Simulation summary

## orthorhombic YGaS3 (Ama2), vacancy on the Ga sublattice
r2SCAN+rVV10 with HSE06 band edges results
remark: further charges may be stable
full width at half maximum of the emission band at 300 K for electron capture at charge 0: 0.50 eV

## cubic BaAuP (P2_13)
r2SCAN+rVV10 results
mean Bader charge on barium atoms: 1.30 e
mean Bader charge on gold atoms: -0.55 e
mean Bader charge on phosphorus atoms: -0.76 e

## Y8GeAs3Te3 (R-3m)
r2SCAN+rVV10 results
band center ε_5p − EF of occupied Te states: -4.13 eV

## rhombohedral CsLi2CeCl6 (R-3)
PBE0 results
maximum site-projected spin moment: 0.980 Bohr magnetons

## HfZr2Ni9 (P4/mmm)
DFT (r2SCAN) results
average imaginary part of the interband relative permittivity (800–2500 nm): 20

## tetragonal Ta2Pt9Cu (P4/mmm)
DFT (r2SCAN) results
ηQ(Ta): 0.00
electric field gradient Vzz at Cu: 2.04 ×10²¹ V/m²
ηQ(Cu): 0.00

## hexagonal Sc2MnSi3 (P6_3/mmc)
DFT (r2SCAN) results
interband part of Im ε(ω) at a photon energy of 3 eV: 17
interband part of Im ε(ω) at a photon energy of 5 eV: 13

## Hf3TiO8 (I-42m), Hf on Ti's site
hybrid DFT (HSE06) results
(2+/0) defect level above the top of the valence band: 0.82 eV
(2+/0) defect level below the bottom of the conduction band: 4.34 eV

## orthorhombic Ca2Pd3As5 (Ibam)
DFT (r2SCAN) results
E_form: -0.66 eV/atom

## pyrite-type PdAs2
DFT (r2SCAN) results
λ⟨ω²⟩ (r2SCAN): 44 meV²
logarithmically averaged phonon energy ħω_log: 17.3 meV

## cubic Si(100)/rhombohedral Ba3As2O8(01-12) heterojunction, lattice match 2
r2SCAN+rVV10 with HSE06 band edges results
valence band lineup (Si measured from Ba3As2O8): 4.09 eV
conduction band lineup (Si measured from Ba3As2O8): -1.07 eV

## rhombohedral Cd4Hg3S6Se (R3m), at 2 gigapascals
DFT (PBEsol) results
remark: without LO-TO splitting
highest optical phonon frequency at Γ: 304 cm-1

## Ba2Co2RhAuB4 (C222)
DFT (r2SCAN) results
lowest zone-centre optic mode frequency (negative when imaginary): 83.46 cm-1

## orthorhombic VMnIrPt (Pmmm)
DFT (PBEsol) results
remark: doubtful
lowest zone-centre optic mode frequency (negative when imaginary): 102.2 cm-1

## orthorhombic LaNi6Zn6 (Immm)
DFT (r2SCAN) results
ωp: 3.53 eV
RMS Fermi velocity: 3.68 ×10⁵ m/s
product of electrical resistivity ρ and carrier mean free path λ: 15.8 ×10⁻¹⁶ Ω m²
smallest principal plasma frequency: 2.55 eV
plasma frequency along the direction where it is highest: 4.66 eV
resistivity–mean free path product along the best axis: 9.90 ×10⁻¹⁶ Ω m²

## orthorhombic BaCuScTe2Se (Cmcm)
r2SCAN+rVV10 results
energy above the ground-state hull: 4 meV per atom
cohesive energy Ec: 4.54 eV/atom
theoretical density: 5.95 g/cm^3
ΔEf with SOC: -1.485 eV/atom

## VCu3Zn2 (P4/mmm)
DFT (r2SCAN) results
small-sphere absorption in water over the 400–700 nm range: 16 μm²/μm³
small-sphere absorption in water over the 700–1350 nm range: 4.3 μm²/μm³

## MgBeSn2P4 (I-4), Ti on Sn's site
the study of a defect (r2SCAN, along one configuration coordinate) results
full width at half-maximum (FWHM) of the defect-related PL band at 300 K: 0.18 eV

## tetragonal TiFe4P2 (P4_2/mnm)
DFT (r2SCAN) results
net magnetic moment μ: 1.30 μB per atom

## orthorhombic In2RhS4 (Imma)
DFT (r2SCAN) results
partial DOS of In 5s states at EF per eV and In atom: 0.16
partial DOS of In 5p states at EF per eV and In atom: 0.10
partial DOS of Rh 4d states at EF per eV and Rh atom: 0.67
partial DOS of S 3p states at EF per eV and S atom: 0.14

## film of cubic Ni3Si(110) on cubic Lu2O3(110)
r2SCAN+rVV10 results
minimum atom–atom distance between film and substrate: 1.87 Å
interfacial dipole energy: 1.43 eV

## Ba2Sr3O(O2)4 (P1)
DFT (r2SCAN) results
theoretical density: 5.11 g/cm^3
formation energy ΔEcp relative to the most competing phases: 29 meV per atom
cohesive energy Ec: 4.69 eV/atom

## hexagonal ScTiSi (P-62m)
DFT (r2SCAN) results
ωp: 1.94 eV
RMS Fermi velocity: 1.86 ×10⁵ m/s
product of electrical resistivity ρ and carrier mean free path λ: 29.1 ×10⁻¹⁶ Ω m²
smallest principal plasma frequency: 1.93 eV
plasma frequency along the direction where it is highest: 1.96 eV
resistivity–mean free path product along the best axis: 28.6 ×10⁻¹⁶ Ω m²

## rhombohedral SrCa2MgAg4 (R-3m)
DFT (r2SCAN) results
energy width ΔE of the hyperbolic window: 0.00 eV
average imaginary part of the interband relative permittivity (800–2500 nm): 40

## hexagonal YNi4Ga6 (P-6m2), (10-10)-oriented surface, different surface termination, without spin polarization
DFT (r2SCAN) results
surface energy: 1.43 J/m²

## Zn2NiSeO6 (C2/c)
r2SCAN+U shifted to the HSE06 gap results
calculated excess of the optical onset over the energy gap: 0.84 eV
photon energy at which the direct absorption coefficient reaches 10 μm⁻¹: 4.08 eV
α_dir(589 nm): 0.00 per μm
limiting efficiency of a 0.5-micrometre-thick solar cell based on the direct absorption spectrum: 2.3 %

## trigonal AgCdScCl6 (P-31c)
r2SCAN+rVV10 results
number of electrons in occupied 4d states per Ag atom: 9.9
Ag 4d-band center vs. VBM (occupied states): -1.44 eV
number of electrons in occupied 4d states per Cd atom: 10
Cd 4d-band center vs. VBM (occupied states): -7.39 eV
number of electrons in occupied 3d states per Sc atom: 1.5
number of electrons in occupied 3p states per Cl atom: 5.5

## Hf2SSe3 (P-3m1)
hybrid DFT (HSE06) results
calculated min. direct gap: 1.365 eV
experiment: Hf2SSe3 (alloy, P-3m1): band gap 1.35 eV (300 K, optical absorption edge)

## orthorhombic Cs2RuO4 (Pnma)
DFT (r2SCAN) results
net magnetic moment μ: 0.00 μB per atom

## cubic Rb2AgCuF6 (Fm-3m)
DFT (r2SCAN) results
E_form: -2.25 eV/atom

## tetragonal La2InGe2 (P4/mbm), (100)-oriented surface
r2SCAN+rVV10 results
work function: 3.63 eV

## orthorhombic Li6Ba3Fe3Al3As8P (Pmmn)
DFT (r2SCAN) results
E_form: -0.85 eV/atom